Computed values

[HSE06] C6H14O6 in P21: computed Eg^dir = 7.28 eV, computed band gap with SOC = 7.11 eV
[r²SCAN+rVV10] alphaII-O5PV, absolute temperature 300 K: median vg (heat carriers, lowest-κ direction) = 1.9 km s⁻¹, median phonon scattering time for heat-carrying modes in the direction of poorest heat conduction = 13 ps
[HSE06] CdCs2I6Sr in P21/c, #14: computed VBM–CBM gap = 3.53 eV
[r2SCAN] Ge2NY4 in I4/mmm, #139: N NQCC (absolute value) = 1.94 MHz, highest NQR transition frequency for N = 1.46 MHz
[r²SCAN+U] Ca2MoO6Ti in P-1, #2: formation enthalpy = -3.04 eV per atom
[HSE06] InNbTe2 in P-6m2, #187: computed band gap with SOC = 0.00 eV
[r²SCAN+rVV10] TaIr3(110) grown on hexagonal BN(0001): smallest cross-interface atomic separation = 2.33 Å, interfacial dipole energy = 1.27 eV
[LDA] AuI4Rb5 in I4/mmm, #139: formation enthalpy = -1.41 eV per atom
[r²SCAN + spin-orbit coupling] AlBaF6In in P3m1, #156, electrons in the conduction band: Seebeck coefficient (1e+18 cm⁻³ doping, 600 K) = -704 uV/K, Seebeck coefficient (1e+19 cm⁻³ doping, 600 K) = -506 uV/K, Seebeck coefficient (1e+20 cm⁻³ doping, 600 K) = -314 uV/K, Seebeck coefficient (1e+21 cm⁻³ doping, 600 K) = -144 uV/K
[r2SCAN] C4Ca5S in Cm, #8: ħω_p = 1.60 eV, root-mean-square Fermi velocity = 2.46 ×10⁵ m/s, ρλ = 50.8 ×10⁻¹⁶ Ω m², lowest plasma frequency ωp = 0.86 eV, ħω_p (max) = 1.87 eV, ρ0λ along the best axis = 36.5 ×10⁻¹⁶ Ω m²
[r²SCAN with HSE06 band edges] beta-Zn2P2O7 in C2/m, Mg on Zn's site, in the growth that favours it most: energy of defect formation with the Fermi level at the gap centre = 0.01 eV
[HSE06] Ag2BeSiS4 in I-4, Be on Si's site: charge-state transition level (0/+1) referenced to the VBM = 0.19 eV, charge-state transition level (0/+1) under the CBM = 3.19 eV, charge-state transition level (-1/0) referenced to the VBM = 0.89 eV, charge-state transition level (-1/0) under the CBM = 2.49 eV, charge-state transition level (-2/-1) referenced to the VBM = 1.00 eV, charge-state transition level (-2/-1) under the CBM = 2.38 eV
[r²SCAN+rVV10] ScRh3(100) grown on TaC(100): work of separation = 3.90 J/m2, smallest cross-interface atomic separation = 2.07 Å, contact potential Vc = 1.41 eV
[r²SCAN+rVV10] BiRbSiTe4 in P21/m, #11: n(Te 5s) per atom summed over filled states = 1.8, centre of gravity of the occupied Te 5s states with respect to the top of the valence band = -10.61 eV, n(Te 5p) per atom summed over filled states = 4.5, centre of gravity of the occupied Te 5p states with respect to the top of the valence band = -2.06 eV
[r²SCAN + spin-orbit coupling] C6H4CdN2O4S3 in P212121, #19: spin splitting of the valence band = 0.00 meV, spin-splitting energy ΔE (CB) = 1 meV
[r²SCAN+rVV10] C13H9CuN3O3S2 in P-1, #2: net magnetic moment μ = 0.03 μB per atom
[r2SCAN] MnPd6Zn5 in Cmmm, #65: net magnetic moment μ = 0.00 μB per atom
[r2SCAN] AlF4Rb in Pmmn, #59: second-order elastic constant C11 = 128 GPa, second-order elastic constant C12 = 1.4 GPa, second-order elastic constant C13 = 24.6 GPa, second-order elastic constant C22 = 131 GPa, second-order elastic constant C23 = 27.4 GPa, second-order elastic constant C33 = 88.4 GPa
[HSE06] K2O6PtRh2 in C2/m, #12: computed Eg^dir = 3.41 eV, computed band gap with SOC = 3.20 eV, computed lowest direct bandgap including spin-orbit interaction = 3.42 eV
[HSE06] LaNiPdSbSn in P4/nmm, #129: computed VBM–CBM gap = 0.00 eV
[HSE06] Ba2NbO6Y in C2/m, #12: computed VBM–CBM gap = 4.60 eV; vs measured: Ba2NbO6Y (Fm-3m): band gap = 3.8 eV (powder, diffuse reflectance)
[PET-OMat-S (machine-learned potential)] PdSi2Ti2 in P4/mbm, #127 (remark: without LO-TO splitting): highest optical phonon frequency at Γ = 471 1/cm
[r²SCAN+rVV10] Te3Ti2 (10-2) in P21/m, #11, terminated by Te over Te, Ti and Ti: electron work function = 4.83 eV
[HSE06] beta-Ga2O3 in C2/m, #12, magnesium–sulfur complex (MgGa–SO) (remark: Mg_Ga–S_O(+5) has rearranged away from the named sites; Mg_Ga–S_O(+5) may not be converged): metastable charge-state transition level (+4/+5) referenced to the VBM = 2.40 eV, metastable charge-state transition level (+4/+5) under the CBM = 1.78 eV